According to MACE-MPA-0 (machine-learned potential), Fe₃CrTe₄ [P4̄3m, no. 215] has a volume of 24.3 Å³/atom.
At the r2SCAN+SOC level, ZrTa2C [Cmmm] (+2% biaxial strain in the (001) plane) shows a volume of 16.8 Å³/atom.
According to r2SCAN+rVV10, UMgCl₆ [C2/m, no. 12] has a volume of 26.5 Å³/atom.
According to DFT-PBEsol, PbCO₂Cl [C2/m, no. 12] has a volume of 16.1 Å³/atom.
At the DFT-r2SCAN level, beta-MoB [Cmcm] (-0.5% biaxial strain in the (100) plane) shows a volume of 10.2 Å³/atom. In experiments on unstrained MoB (I41/amd), the volume is 10.23 Å³/atom (diffraction).
At the DFT-r2SCAN level, ScLaGe₂O₇ [C2, no. 5] shows a volume of 13.7 Å³/atom.
At the DFT-r2SCAN level, KTeOF5 [P4/nmm] shows a volume of 17.8 Å³/atom.
According to rVV10, C30H18 [C2/c] (at 6 GPa) has a volume of 8.2 Å³/atom. Experimentally, C30H18 (C2/c) at ambient pressure has a volume of 10.65 Å³/atom (296 K, diffraction).
According to PET-OMATPES (a learned potential that was trained on r2SCAN), at its own relaxed structure and not DFT's, barite-type lead(II) sulfate has a volume of 13.2 Å³/atom.
At the DFT-PBEsol level, SrPd2In [R-3m] shows a volume of 23.4 Å³/atom.
At the DFT-PBEsol level, TiWCa₂O₆ [C2/m, no. 12] shows a volume of 11.5 Å³/atom.
According to rVV10, Ti₂SSe₃ [Pm, no. 6] has a volume of 21.8 Å³/atom.
At the DFT-r2SCAN level, Ca2Mg3Cu2Ga [Cm] shows a volume of 21.9 Å³/atom.
According to r2SCAN+rVV10, Bi₂Ge₂Te₅ [R3m, no. 160] has a volume of 31.7 Å³/atom.
According to DFT-r2SCAN, Zn₆AuCuIr₄ [P2/m, no. 10] has a volume of 13.7 Å³/atom.
According to r2SCAN+rVV10, CdLiFrSe₂ [I4̄m2, no. 119] has a volume of 28.7 Å³/atom.